At the r²SCAN+rVV10 level, tetragonal ordered Mg0.25Cd0.5Zn0.25S [#121] shows a volume of 22.9 Å³ per atom.

According to DFT-r2SCAN, tetragonal Ti2FeNiIr2Al2 [#115] has a volume of 13.4 Å³ per atom.

According to DFT-HSE06, monoclinic ZrSn3O8 [#8] has a volume of 14.2 Å³ per atom.

At the SCAN level, cubic ZrFeCoGa [#216] shows a volume of 13.4 Å³ per atom.

At the DFT-r2SCAN level, Zr3Al [Pmmn] shows a volume of 21.2 Å³ per atom. Measurements on Zr3Al (Pm-3m) find a volume of 21.18 Å³/atom (diffraction).

According to DFT-r2SCAN, Pd5Zn [Cmmm] has a volume of 14.6 Å³ per atom.

According to r²SCAN+rVV10, hexagonal RaCdOTe [#186] has a volume of 29.3 Å³ per atom.

At the r²SCAN+rVV10 level, tetragonal ZnAt2 [#137] shows a volume of 38.7 Å³ per atom.

According to DFT-r2SCAN, MnNiRhIn [F-43m] has a volume of 14.6 Å³ per atom.

At the r²SCAN+U level, monoclinic Mg3VO4 [#13] shows a volume of 9.5 Å³ per atom.

At the DFT-r2SCAN level, a random alloy of Bi0.75Gd1.25Sn2O7 [#227] (remark: The cell didn't keep the structure that is given, since the atoms of one kind of site moved 0.17 Å together, so its values are those of a distorted form) shows a volume of 13.3 Å³ per atom.

According to DFT-r2SCAN, monoclinic Li3Cd2SbO6 [#12] has a volume of 11.2 Å³ per atom.